Computed values

compound; symmetry; case; method; remark; result; experiment
Hf3ZrCN3; Pm-3m; -; r²SCAN; -; bulk modulus 270 GPa; -
Mg(0001) contact to NaInS2(10-14); -; -; r2SCAN+rVV10 with HSE06 band edges; this method failed a lab check: a barrier's change between two metals on one substrate; "electron barrier height 0.256 eV; hole barrier height 2.55 eV"; -
C15 LaRu2; -; -; r²SCAN; -; "lanthanum electric field gradient (Vzz) -2.87 ×10²¹ V/m²; EFG asymmetry parameter η at the La site 0.00; magnitude of CQ(La) 14.3 MHz; highest NQR transition frequency for La 3.06 MHz; ruthenium electric field gradient (Vzz) -4.80 ×10²¹ V/m²; EFG asymmetry parameter η at the Ru site 0.26"; -
MgAu6In; I4/mmm; -; r²SCAN; -; "nearest-neighbour bond length d(Mg–Au) 2.81 Å; closest Au–Au contact distance 2.85 Å; nearest-neighbour bond length d(Au–In) 2.89 Å"; -
tetragonal SiS2; I-42d, No. 122; +1% uniaxial strain along [100]; PBEsol; without LO-TO splitting; maximum zone-center phonon frequency (no LO-TO splitting) 542 1/cm; unstrained SiS2 (bulk chain structure of edge-sharing tetrahedra, Ibam): highest zone-centre phonon = 630 cm⁻¹ (Raman)
film of Sr3SnO(110) on hexagonal NbN(10-10); -; -; r2SCAN+rVV10; -; "work of separation per unit area 1.34 J m-2; shortest film–substrate distance 2.67 Å; CPD -3.71 eV"; -
tetragonal Rh2 Ti3 V1; P4/mmm, No. 123; -; r2SCAN+SOC; -; V orbital magnetic moment (spin quantization axis along [1 −1 0]) -0.013 Bohr magnetons; -
monoclinic Hg1 Se2 Te1; C2/m, No. 12; -; HSE06+D3; -; E_f -0.1 eV/atom; -
bixbyite Lu2O3; -; interstitial hydrogen atom, in the growth that favours it most; r2SCAN with HSE06 band edges; -; "charge-state +1 formation energy (EF at the VB maximum) -1.67 eV; charge-state -1 formation energy (EF at the VB maximum) 4.82 eV"; -
Nb2Rh5Pt5; C2/m; -; r²SCAN; -; mean imaginary dielectric constant ε₂ due to interband transitions at wavelengths of 800 to 2500 nm 70; -
monoclinic O4 P1 Tl1 Zn1; P2_1, No. 4; -; r2SCAN+SOC; -; bandgap (r2SCAN, SOC included) 4.00 eV; -
hcp Ho; P6_3/mmc, No. 194; -; optB88-vdW; -; bulk modulus 44 GPa; bulk modulus = 40.2 GPa (hcp, 300 K)